DFT results

Compound, Symmetry, System, Theory, Remark, Calculated electronic band gap [eV], measured
kyanite (Al₂SiO₅), "P1̄, No. 2", -, GW (G0W0 from r²SCAN), -, 9.33, "band gap = 9.4 eV (kyanite, 300 K, normal-incidence specular reflectance)"
YAG (Y₃Al₅O₁₂), -, -, r²SCANh, -, 6.01, band gap = 6.6 eV (garnet)
Al1 In1 Nb1 Te5, "P2₁, No. 4", -, r²SCAN+rVV10, without spin-orbit coupling, 0.05, -
I4 Li2 Sr1, "C2/m, No. 12", -, HSE06, -, 5.06, -
Co1 F6 Y1, "C2, No. 5", -, HSE06, -, 4.14, -
C₁₁H₁₃NO₃, "P2₁, No. 4", -, HSE06, -, 3.90, -
Ba2 Cs2 O1 Te2, "I4/mmm, No. 139", -, GW (G0W0 from HSE06), -, 4.49, -
CdP4, P21/c, -, B3LYP, -, 1.78, band gap = 0.91 eV
ordered MgSe₀.₈Te₀.₂, "R3m, No. 160", -, B1WC, -, 2.37, -
PdGeO3, C2/m, -, ωB97X, -, 7.80, -
C₁₂H₁₀FN₃O, "P2₁, No. 4", -, r²SCAN+rVV10, -, 2.21, -
Au1 Ti1 Zn2, -, "thin (110)-oriented layer, ≈9-Å-thick layer", HSEsol, -, 0.00, -